crystal, symmetry, case, theory, computed VBM–CBM gap [eV], observed
Fr3AlF6, Fm-3m, -, HSE06, 7.75, -
NaLiTa2S4, P-3m1, -, PBEsol, 0.59, -
Ba2SrBiO6, R-3, -, HSE06, 0.41, -
InPS4, I-4, on the r2SCAN structure, "G0W0 from r2SCAN, plus r2SCAN's shift by spin-orbit coupling", 3.95, band gap = 3.44 eV
Pd2Ga2Al(0001) surface, P-3m1, 10.3 Å film, PBEsol, 0.00, -
MnFe2Co3, C2/m, -, r2SCAN, 0.00, -
La2LuRhO6, P21/c, -, HSE06, 3.70, -
Y2BiO2, I4/mmm, -, HISS, 0.00, "band gap = 0 eV (a metal, no gap)"
PbMgPF, P4/nmm, -, SCAN+rVV10, 0.94, -
Mn2Fe2Co, Fmmm, -, PBEsol, 0.00, -
Cs2LuScS4, R-3m, -, HSE06, 2.81, -
Ni24Ge7S6, P1, -, r2SCAN+rVV10, 0.00, -